DFT results

MnNi in P4/mmm, no. 123 | MS2 | lattice constant a 2.560 Å | lattice constant c 3.519 Å [experimental value: a = 2.61, c = 3.49 Å (diffraction)]
Pd5Bi in Cmme, no. 67, uniaxial strain ∥ [100]: +2.25% | r²SCAN | lattice constant a 5.860 Å | lattice constant b 7.770 Å | lattice constant c 8.671 Å | density 12.47 g/cm³ | mean distance to the nearest neighbour 2.799 Å | shortest distance from Pd to its first shell of neighbours 2.781 Å
BaCu2P2 in P4/nmm, no. 129, biaxially strained by +3% in the (001) plane | r²SCAN | lattice constant a 4.428 Å | lattice constant c 9.622 Å | density 5.745 g/cm³ | mean distance to the nearest neighbour 2.637 Å | shortest distance from Cu to its first shell of neighbours 2.447 Å | strain normal to the (001) plane -2.670 %
antifluorite Mg2Ge in Fm-3m | r²SCAN | lattice constant a 6.367 Å [experimental value: a = 6.39 Å]
ordered Ba0.25Ca0.75O in Cmmm, no. 65, P = 4.5 GPa | HSE | lattice constant a 7.019 Å | lattice constant b 9.888 Å | lattice constant c 3.477 Å | density 4.425 g/cm³ | mean distance to the nearest neighbour 2.420 Å | shortest distance from O to its first shell of neighbours 2.365 Å
bcc sulfur hexafluoride, P = 8 GPa | HSE06+D3 | lattice constant a 5.328 Å | density 3.206 g/cm³ | mean distance to the nearest neighbour 1.549 Å | shortest distance from S to its first shell of neighbours 1.549 Å | longest distance from S to its first shell of neighbours 1.549 Å [experimental value: SF6 (Im-3m) at ambient pressure: a = 5.89 Å (190 K, neutron powder diffraction); SF6 (phase not stated) at ambient pressure: density = 2.51 g/cm³ (solid)]
K2PbHgCl6 in R3, no. 146, Ba-on-K substitution (site 2 of 2), sublattice concentration 1/6 | r²SCAN | lattice constant a 7.726 Å | lattice constant c 17.84 Å | mean distance from the doped site to its 6 nearest neighbours 3.191 Å | change in volume per atom -0.075 %
zircon-type ZrSiO4 | rVV10 | lattice constant a 6.680 Å | lattice constant c 6.067 Å [experimental value: a = 6.604, c = 5.979 Å (zircon, synthetic)]
CsRb3K2As2 in P3m1, no. 156, Sr-on-Cs substitution, sublattice concentration 1/4 | r²SCAN | lattice constant a 5.919 Å | lattice constant c 10.94 Å | mean distance from the doped site to its 11 nearest neighbours 3.726 Å | change in volume per atom -0.614 %
Pb4(BO3)2(SO4) in P21/c, no. 14 | vdW-DF-cx | lattice constant a 6.925 Å | lattice constant b 15.873 Å | lattice constant c 9.562 Å | cell angle β 109.94 degrees
rock-salt cadmium selenide | r²SCAN | lattice constant a 5.686 Å | density 6.916 g/cm³ | mean distance to the nearest neighbour 2.843 Å | mean distance from Cd to its 6 nearest neighbours 2.843 Å [experimental value: CdSe (P63mc): density = 5.74 g/cm³ (300 K)]
ScInN2 in P3m1, -1.5% uniaxial strain along [1-100] | r²SCAN | lattice constant a 3.518 Å | lattice constant c 5.525 Å | density 5.213 g/cm³ | mean distance to the nearest neighbour 2.119 Å | shortest distance from In to its first shell of neighbours 2.153 Å | longest distance from In to its first shell of neighbours 2.183 Å